DFT results

## wurtzite ZnS (space group P63mc)
DFT (PBEsol) results
V/N: 19.2 Å3/atom
experiment: volume 19.81 Å³/atom (diffraction)

## zinc-blende BAs, +2.4% uniaxial strain along [001]
DFT (PBEsol) results
V/N: 13.8 Å3/atom
experiment: unstrained BAs (F-43m): volume 13.63 Å³/atom (diffraction)